Within GGA-PBEsol, monoclinic SnSi4Ge2C (Pm) (+1% (001) biaxial strain) is found to have a volume of 19.6 Å³/atom.

Within optB88-vdW, Zn3CdSn8 (Pm-3m) is found to have a volume of 26.8 Å³/atom.

trigonal FrCm(SeO4)2 (P-3) was studied in r²SCAN, where its volume equals 20.5 Å³/atom.

triclinic calcium bismuth oxide (Ca2Bi2O5) (P-1) was studied in HSE, where its volume equals 16.9 Å³/atom.

orthorhombic intermetallic HfNbMo4 (Cmmm) was studied in r²SCAN, where its volume equals 16.8 Å³/atom.

tetragonal RbBaYWO6 (P4/nmm) was studied in r²SCAN, where its volume equals 14.7 Å³/atom.

Within r²SCAN+rVV10, orthorhombic intermetallic NbRu5 (Cmmm) is found to have a volume of 14.2 Å³/atom.

tetragonal rubidium potassium calcium antimonide (RbKCa2Sb2) (P4mm) was studied in r²SCAN+rVV10, where its volume equals 39.4 Å³/atom.

Within BEEF-vdW, orthorhombic ruthenium germanide (Ru2Ge) (Pnma) is found to have a volume of 14.2 Å³/atom.

BaNiPb2 (Cmcm) (+1% uniaxial strain along [100]) was studied in GGA-PBEsol, where its volume equals 27.5 Å³/atom.

Within r²SCAN, tetragonal manganese boride (Mn3B) (P42/n) is found to have a volume of 10.3 Å³/atom.

Within r²SCAN, cubic intermetallic TiIr7 (Fm-3m) is found to have a volume of 14.2 Å³/atom.

Within r²SCAN, tetragonal vanadium silicide (VSi2) (I4/mmm) is found to have a volume of 12.6 Å³/atom. As measured, VSi2 (P6422) has a volume of 12.82 Å³/atom (diffraction).

hexagonal cobalt titanium silicide (Co2TiSi) (P63/mmc) was studied in r²SCAN, where its volume equals 12.4 Å³/atom.

Within r²SCAN, monoclinic silver lead plutonium oxide (AgPbPuO5) (C2/c) is found to have a volume of 16.8 Å³/atom.

Within SG4, MgAsTe (Pmn21) (remark: doubtful: it relaxed to a cell whose proportions differ from the given one's by over 8%) is found to have a volume of 24.0 Å³/atom.

Na2YInSe4 (P2/m) was studied in GGA-PBEsol, where its volume equals 24.5 Å³/atom.

triclinic AgCuCdSnSeS3 (P1) (+3% (010) biaxial strain) was studied in GGA-PBEsol, where its volume equals 23.4 Å³/atom.

Within r²SCAN, hexagonal calcium lanthanum platinum phosphide (CaLaPt2P2) (P-6m2) is found to have a volume of 20.5 Å³/atom.

tetragonal intermetallic TiPd15Sn4 (P4/mmm) was studied in r²SCAN, where its volume equals 15.8 Å³/atom.

tetragonal intermetallic MgPd15Bi4 (P4/mmm) was studied in r²SCAN, where its volume equals 16.8 Å³/atom.

Within r²SCAN, monoclinic Ga5P3Te3 (Cm) is found to have a volume of 24.9 Å³/atom.

monoclinic sodium manganese chromium oxide (Na2Mn2CrO6) (C2) was studied in r²SCAN+U, where its volume equals 11.1 Å³/atom.

Within r²SCAN, CaAuIn4 (Pmma) is found to have a volume of 25.1 Å³/atom.